DFT-PBE run on orthorhombic SiGe [Cmc2₁, orthorhombic], neutral Ge on the Si site (GeSi), 32-atom supercell at +2.4% equibiaxial strain parallel to (101̄0), Ge-rich growth conditions (remark: doubtful: it includes the strain energy of another functional's geometry) finished: ΔE_f = 0.05 eV
DFT (r2SCAN) run on zinc blende thallium phosphide finished: theoretical density = 7.08 g/cc, energy of cohesion = 2.59 eV/atom, electronic density of states at the Fermi level N(E_F) = 0.006 per eV per atom
DFT (r2SCAN) run on tetragonal YFeCoGe₂ [I4̄m2, tetragonal] finished: theoretical density = 7.06 g/cc, E_compound − E_competing phases = 39 meV per atom, energy of cohesion = 4.73 eV/atom, electronic density of states at the Fermi level N(E_F) = 0.39 per eV per atom
rev-vdW-DF2 run on orthorhombic Ge₂TeSe [Pmc2₁, orthorhombic], two-dimensional structure, 3 ML finished: energy of cleavage = 0.44 J/m²
DFT (r2SCAN) run on Cs2NdBiO5 [Imma] finished: first-stage gravimetric O₂ release capacity = 1.5 %
DFT (LDA) run on tetragonal BaPbSe₂ [P4/mmm, tetragonal] (remark: doubtful: the cell and its end members may not have kept one structure) finished: energy relative to the composition-weighted average of BaSe and PbSe in their Fm3̄m forms = 36.81 meV per atom
DFT (r2SCAN) run on monoclinic K₆LaSb₃ [C2/m, monoclinic] finished: theoretical band gap = 1.27 eV
DFT-PBE run on rhombohedral Zr₂Fe₃Ga [R3̄m, rhombohedral] finished: maximum local magnetic moment = 1.66 μB, magnetisation μ_0M = 0.49 T, absolute value of the spin polarization at E_F = 13 %, energetic preference for ferromagnetism over the lowest-lying alternative ordering = 15 meV per magnetic atom
PET-MAD-S 1.6 (machine-learned potential) run on monoclinic Rb₂Na₂Se₃S₃ [Cm, monoclinic] finished: bulk modulus = 19 GPa
PBEsol, fully quasi-harmonic run on tetragonal PrB₂C₂ [P4/mbm, tetragonal] finished: direction-averaged CLTE (PBEsol, full QHA, T = 300 K) = 5.7 ppm/°C
PBE+U run on LaMnO3 [Pnma] finished: net spin moment = 0.80 μ_B/atom
DFT-PBEsol run on cubic Li₂PtAl [F4̄3m, cubic] finished: average volume per atom = 13.5 Å3/atom; vs measured: volume = 13.47 Å³/atom (diffraction)